With r2SCAN+rVV10, we obtain for cerium sulfide iodide [Pbca, orthorhombic] (T = 600 K) a lattice thermal conductivity of 0.73 W/(m K), an isotopically pure lattice thermal conductivity of 0.74 W/(m K), a lattice thermal conductivity in 100 nm grains of 0.66 W/(m K), a lattice thermal diffusivity of 0.56 mm²/s, an isochoric heat capacity of 1.32 MJ/(m³ K) and a heat capacity weighted anharmonic linewidth percent of frequency of 4.9.
Calculations on C₁₅H₁₉ClN₂Pd [P1̄, triclinic] with r2SCAN+rVV10 yield an electron effective mass of 17.00 m_e.
With LDA, we obtain for a 2D form of ordered CrSeCl₀.₅I₀.₅ [Pmm2, orthorhombic] (thickness 1 layer) a largest spin moment on one atom of 3.320 μB.
Calculations on Sb_{Ti} in ordered PbZr₀.₅Ti₀.₅O₃ [R3m, rhombohedral] with DD-RSH-CAM yield a transition level above valence band (+1/0) of 3.00 eV.
With r2SCAN+rVV10, we obtain for C28H20Cl6FeN4 [P-1] an elastic constant (C11) of 23.3 GPa, an elastic constant (C12) of 7.6 GPa, an elastic constant (C13) of 7.3 GPa, an elastic constant (C22) of 20.9 GPa, an elastic constant (C23) of 11.4 GPa and an elastic constant (C33) of 18.9 GPa.
With r2SCAN+rVV10, we obtain for Ag₂InTe₃ [Cc, monoclinic] an elastic constant (C46) of -2.6 GPa.
With r2SCAN, we obtain for SrMgZnGa₂ [I4̄m2, tetragonal] a reflectance (450 nm) of 54 %, a reflectance (550 nm) of 58 %, a reflectance (633 nm) of 51 % and a reflectance (650 nm) of 48 %.
With QSGW with the vertex, we obtain for B20 RuGe [P213] a band gap by QSGW with the vertex of 0.23 eV and a least direct gap by QSGW with the vertex of 0.35 eV. As measured, it has a band gap of 0.15 eV (B20 cubic, ceramic, electrical resistivity).
Calculations on I substituting for S in La3Se2S [P-3m1] (1 in 4) with MACE-MPA-0 (machine-learned potential) yield a substitution energy of 2.44 eV.
Calculations on Hf₄InC₂P [P6̄m2, hexagonal] with r2SCAN yield a field gradient Vzz (P) of 0.01 ×10²¹ V/m².
Calculations on Zn2Ga [Fd-3m] with r2SCAN yield a plasma frequency of 10.13 eV, a rms Fermi velocity of 14.5 ×10⁵ m/s and a resistivity times mean free path of 7.27 ×10⁻¹⁶ Ω m².
With r2SCAN, we obtain for EuPdGe [P2₁/c, monoclinic] a magnetic moment of 0.00 μB/atom.
Calculations on Sb_{Se} in marcasite-type iron diselenide [Pnnm, orthorhombic] (at the chemical potential limit most favorable to the defect) with r2SCAN with HSE06 band edges yield a formation energy with Fermi level in mid gap of 1.65 eV.
Calculations on Ac₂CuP₂O [C2/m, monoclinic] with r2SCAN yield a distance to the next valence band of 0.40 eV.
Calculations on Ru4AuAl5 [P4/mmm] with r2SCAN yield a states at the Fermi level of 0.54 per eV per atom.
Calculations on ordered Ga₀.₂Al₀.₈P [Imm2, orthorhombic] with r2SCAN (remark: signs depend on the cell's orientation) yield a second-harmonic coefficient (d31) of 20.9 pm/V, a second-harmonic coefficient (d32) of -20.1 pm/V and a second-harmonic coefficient (d33) of 0.46 pm/V.